First-principles data

We ran r²SCAN on Ag₂PtO₄ (space group C2/m, monoclinic) and found that its average net Bader charge per Ag atom is 0.80 e, its average net Bader charge per Pt atom is 1.83 e and its average net Bader charge per O atom is -0.86 e.
We ran HSE on V2Au (space group P-1) and found that its calculated bandgap is 0.0 eV.
When C8H13NO7 (space group P-1) is calculated with r²SCAN with spin–orbit coupling, the SOC-induced valence-band spin splitting is 0.00 meV, the VB spin-splitting coefficient α is 0.00 eV Å, the conduction-band spin splitting is 0.00 meV and the conduction-band spin-splitting coefficient α is 0.00 eV Å.
When ordered In₀.₅Ga₀.₅I₃ (space group C2, monoclinic) is calculated with optB88-vdW, the softest optical mode frequency at q = 0 (negative if unstable) is -39.76 cm^-1.
When VBrCl₂ (space group P1̄, triclinic) is calculated with r²SCAN+U+rVV10, the hull distance is 38 meV/atom and the ρ_calc is 3.29 g/cm^3.
When Ca₈Bi₃Sb₃ (space group C2, monoclinic) is calculated with r²SCAN+rVV10, the F_vib(50 K) is 21 meV/atom, the F_vib(100 K) is 15 meV/atom, the F_vib(200 K) is -12 meV/atom, the F_vib(298 K) is -50 meV/atom, the F_vib(600 K) is -211 meV/atom and the F_vib(1000 K) is -485 meV/atom.
When melt-quenched amorphous Hf-Si-O-N (cation ratio Hf:Si = 77:23, N/(N+O) = 0.25) is calculated with r²SCAN+rVV10 (remark: a learned potential made the glass), the density d is 8.20 g/cm^3.
We ran r²SCAN+rVV10 on KMg2Cd2As3 (space group R-3m) and found that its average net Bader charge per K atom is 0.78 e, its average net Bader charge per Mg atom is 1.60 e, its average net Bader charge per Cd atom is 0.39 e and its average net Bader charge per As atom is -1.59 e.
When KCuHfS₃ (space group Cmcm, orthorhombic) is calculated with r²SCAN, the modulus of rigidity (G) is 29 GPa and the Young's modulus E is 72 GPa.
When Sc₂Fe₅ZnB₂ (space group P4/mbm, tetragonal) is calculated with r²SCAN, the plasma frequency ωp is 3.34 eV, the root-mean-square Fermi velocity is 3.25 ×10⁵ m/s, the ρλ is 16.9 ×10⁻¹⁶ Ω m², the minimum plasma frequency is 2.35 eV, the ħω_p (max) is 4.73 eV and the product of resistivity and electron mean free path along the most favourable axis is 9.21 ×10⁻¹⁶ Ω m².
When ordered Mg₀.₂₅Zn₀.₇₅S₀.₂₅Se₀.₇₅ (space group P3m1, trigonal) is calculated with LDA, the ΔEf is -0.8 eV/atom.
When a Zn/β-Ga₂O₃ (001) Schottky junction is calculated with r²SCAN, the interface energy E_int is 1.21 J/m².
When Ba₂Ni(PO₄)₂ (space group P2₁/c, monoclinic) is calculated with r²SCAN+U (remark: without LO-TO splitting), the top zone-centre optical mode is 1166 cm^-1.
When Ag₂HfF₆ (space group C2/c, monoclinic) is calculated with r²SCAN shifted to the HSE06 gap, the direct absorption onset at α = 1 μm⁻¹ is 4.97 eV, the calculated absorption onset relative to the band gap is 0.81 eV, the direct absorption onset at α = 10 μm⁻¹ is 6.90 eV, the α_dir(589 nm) is 0.00 per μm and the theoretical maximum power conversion efficiency of a 0.5 μm thick solar cell from direct absorption is 0.0 %.
When LaTaN₂O (space group Fmmm, orthorhombic) (-1.5% isotropic strain within the (001) plane) is calculated with HSE (remark: doubtful), the CBM effective mass is 0.30 m_0.
Measurements on Cs (Im-3m) find a volume of 111.66 Å³/atom (78 K, diffraction). We ran r²SCAN on Cs (space group Im3̄m, cubic) and found that its cell volume per atom is 124 Å³ per atom.
We ran r²SCAN on NaIr₂Ga₂ (space group P4/mbm, tetragonal) and found that its cell volume per atom is 15 Å³ per atom.
We ran r²SCAN on BaAg(SO₄)₂ (space group C2/m, monoclinic) and found that its largest local moment is 0.48 Bohr magnetons, its magnetization is 0.00 T and its FM stabilisation energy against the most favourable competing order is -32 meV per magnetic atom.
When Ta₂Cr₃Co (space group R3̄m, rhombohedral) is calculated with r²SCAN, the total magnetic moment per atom is 0.6 μ_B/atom.
We ran r²SCAN with HSE06 band edges on Ba₂BN₂F (space group Pnma, orthorhombic) (remark: only lower bounds) and found that its EC − EF at the n-type dopability limit is -0.22 eV.
We ran r²SCAN+rVV10 on NaAlTe₂ (space group I4̄2d, tetragonal) and found that its hull distance is 8 meV/atom, its energy of cohesion is 3.27 eV/atom, its ρ_calc is 3.84 g/cm^3 and its ΔHf (incl. SOC) is -0.795 eV/atom.
We ran r²SCAN on Dy₃Ni₆Ga₂ (space group Im3̄m, cubic) and found that its ε1 at 633 nm is -15 and its imaginary part of the dielectric constant at a wavelength of 633 nm is 28.
We ran r²SCAN on Ni₆InTe₂ (space group I4mm, tetragonal) and found that its mean atoms-in-molecules (AIM) basin volume for Ni is 12.2 Å^3, its mean atoms-in-molecules (AIM) basin volume for In is 14.5 Å^3 and its mean atoms-in-molecules (AIM) basin volume for Te is 24.3 Å^3.
We ran G0W0+BSE on HfSi5N8 (space group I-4) (+2% biaxial strain in the (001) plane) and found that its BSE refractive index at 589 nm is 2.300.